Within r2SCAN+rVV10, MgAgKTe₂ (P3m1) (temperature: 300) is found to have a largest eigenvalue of κ_lat (r2SCAN, phonon BTE, T = 300 K) of 1.26 W/m-K, a worst-direction phonon thermal conductivity k_ph at 300 K (Boltzmann transport, r2SCAN) of 0.63 W/m-K, a ratio of largest to smallest principal lattice thermal conductivity at 300 K from the phonon Boltzmann equation at the r²SCAN level of 1.99, an isotopically pure average lattice thermal conductivity at 300 K (r2SCAN, BTE) of 1.06 W/m-K, a relative coherence contribution to the lattice thermal conductivity at 300 K (BTE, r2SCAN) of 9 % and a Γ_4ph/Γ_total of heat-carrying phonons at 300 K (r2SCAN, BTE) of 27 %.
Within r²SCAN, ScZnGa (P63/mmc) is found to have a ρ of 5.76 g/cm3, an atomisation energy per atom of 3.36 eV/atom and a DOS at the Fermi level of 0.58 per eV per atom.
Within GGA-PBEsol, α-germanium telluride (R3m) (ε_biax = +1.2% in the (0001) plane) is found to have a volume per atom of 26.5 Å^3/atom. In experiments on unstrained GeTe (Fm-3m), the volume is 27.27 Å³/atom (diffraction).
The (100) surface plane of NiCoGeSi (P2₁) (4.6 Å thick film) was studied in DFT-LDA, where its density of states N(E) averaged over approximately E_F ± 0.2 eV equals 0.649 states/eV per atom.
Mo₃SeBr₇ (P3m1) was studied in a test of r2SCAN+U+rVV10's magnetic order (no splitting calculated), where its average altermagnetic spin splitting (HSE06) equals 0.000 eV.
Within vdW-DF-cx, vacancy-ordered double perovskite cesium hexabromopalladate(IV) is found to have a volume per atom of 32.5 Å^3/atom.
Within r2SCAN+U, MnBa₃AsF₅ (P4/nmm) is found to have a largest site-resolved magnetic moment of 4.30 Bohr magnetons, a μ_0M of 0.00 T and a ferromagnetic stabilization energy relative to the lowest competing magnetic order of -260 meV per magnetic atom.
Within r²SCAN, B1 yttrium arsenide is found to have a density of states N(E) averaged over approximately E_F ± 0.2 eV of 0.078 states/eV per atom, a direction-averaged Drude plasma frequency of 1.755 eV and a ⟨ρλ⟩ (orientational average) of 98.63 10⁻¹⁶ Ω m².
Within r2SCAN+rVV10, SnSeS (P6₃mc) is found to have a ρ of 5.13 g/cm3, a decomposition energy (negative if stable) of 15 meV/atom and an atomisation energy per atom of 3.55 eV/atom.
ThLiSb₂ (P4/nmm) was studied in phonons alone in PBEsol, at 300 K, where its electronic mean free path ℓ at T = 300 K equals 12.6 nm.
Within PBE+D3(BJ), a sheet of Hf2TiS6 (C2/m) (2 layers) is found to have a cleavage energy E_cl of 0.45 J/m².
Within r²SCAN, monoclinic tungsten trioxide (P2₁/c) is found to have a volume per atom of 13.4 Å^3/atom. Measurements on WO3 (P21/c) find a volume of 13.24 Å³/atom (diffraction).
cadmium hydroxyfluoride (Pmn2₁) was studied in HSE, where its theoretical energy gap equals 3.75 eV.
Within r2SCAN+U, ferberite (FeWO4) (P2/c) is found to have a ρ of 7.46 g/cm3 and a decomposition energy (negative if stable) of -83 meV/atom. Experiment gives it a density of 7.549 g/cm³ (ferberite, X-ray).
Within HSE06 with spin-orbit coupling, BeAs₂ (I4₁22) is found to have a theoretical energy gap of 1.50 eV.
Within HSE, nickel oxyhydroxide (Cm) is found to have a bandgap calculated with the HSE06 hybrid functional of 1.72 eV. In the lab, NiO(OH) (phase not stated) shows an optical gap of 1.75 eV (approximate, n-type, charged electrode material, optical absorption).
Within r2SCAN+U, CrNa₂O₃ (Fddd) is found to have a largest site-resolved magnetic moment of 1.72 Bohr magnetons, a μ_0M of 0.00 T and a ferromagnetic stabilization energy relative to the lowest competing magnetic order of -9 meV per magnetic atom.
Ge₂OF₅ (C2/m) was studied in GGA-PBE (remark: doubtful), where its orientationally averaged effective hole mass (harmonic average) equals 2.184 m_e.
LuLiO₂ (I4₁/amd) (element: Li) was studied in r2SCAN, harmonic, where its r2SCAN-calculated lowest optical vibrational frequency at Γ (minus sign for imaginary modes) equals 121 cm^-1, its highest Γ-point phonon frequency without LO-TO splitting (r2SCAN) equals 526 cm^-1, its lowest wavenumber of the cell-doubling phonons calculated with r2SCAN (negative if imaginary) equals 65 cm^-1, its wavenumber of the largest imaginary mode at the r²SCAN level (written as negative, 0 if absent) equals 0 cm^-1, its maximum phonon energy ħω_max (r²SCAN) equals 695 cm^-1 and its avg. phonon freq. (DFT, r2SCAN) equals 299 cm^-1.
Within r²SCAN, NaSbBr2F2 (P-1) is found to have a formation enthalpy of -1.87 eV/atom.
Within GGA-PBEsol, ordered Sn₀.₂₅Ge₀.₅Si₀.₂₅O₂ (P2/m) (ε_biax = +1% in the (001) plane) is found to have an ε(0) of 13.5.
A two-dimensional (2D) nanosheet of BiSbSeTe₂ (R3m) (1 monolayer) was studied in PET-OMAD-S+D3(BJ) (machine-learned potential), where its cleavage energy E_cl equals 0.71 J/m².
Within r2SCAN+U, CoCsO₂ (C2/c) is found to have a theoretical min. direct gap of 1.57 eV.
Within GGA-PBEsol, SnSi₂ (P3m1) is found to have a G_H of 40.65 GPa, a VRH-averaged elastic modulus E of 101.8 GPa, a C11 of 123.8 GPa, a C12 of 42.15 GPa, a C13 of 34.94 GPa and a C33 of 144.1 GPa.
Within r2SCAN+U, NiPbF₆ (R-3) is found to have a volume per atom of 13.4 Å^3/atom. Measurements on NiPbF6 (R-3) find a volume of 13.71 Å³/atom (diffraction).
bismuth niobate (P2/c) was studied in PBE, of the electrons alone, where its refr. index equals 2.610 and its refractive index anisotropy (Δn) equals 0.317.
Within r²SCAN, TaTlOI₄ (C2/m) is found to have an electronic contribution to the dielectric constant of 7.12.
UNbO4(OH)2 (P21/c) was studied in r2SCAN+rVV10, where its largest site-resolved magnetic moment equals 0.87 Bohr magnetons, its μ_0M equals 0.00 T and its ferromagnetic stabilization energy relative to the lowest competing magnetic order equals -1 meV per magnetic atom.
chalcopyrite copper gallium sulfide (I-42d) was studied in a calculation of effective masses (r2SCAN on HSE06's structure, without spin-orbit coupling), where its r2SCAN-calculated average m_h* equals 0.98 m_e, its m*_DOS,e equals 0.18 m_e, its m*_e along the lightest axis equals 0.18 m_e, its largest principal value of the conduction-band effective mass tensor equals 0.19 m_e, its splitting between the lowest and next conduction bands at the conduction band minimum equals 1.18 eV and its hole density-of-states effective mass equals 1.01 m_e. When it is measured, the hole mass is 0.69 m_e (chalcopyrite) and the electron mass is 0.13 m_e (phase-shift-difference).
Within r2SCAN+rVV10, InGeAsSe (P-3m1) is found to have a decomposition energy (negative if stable) of 46 meV/atom.
Within r2SCAN+rVV10, ZrGeTe (P4/nmm) is found to have an energy cost of exfoliation per unit area (ΔE_exf) of 28.8 meV Å⁻².
NiMnSb₂ (P-3m1) was studied in r2SCAN+rVV10, where its largest site-resolved magnetic moment equals 3.79 Bohr magnetons, its μ_0M equals 0.00 T, its absolute value of the spin polarization at E_F equals 0.0 % and its ferromagnetic stabilization energy relative to the lowest competing magnetic order equals -43 meV per magnetic atom.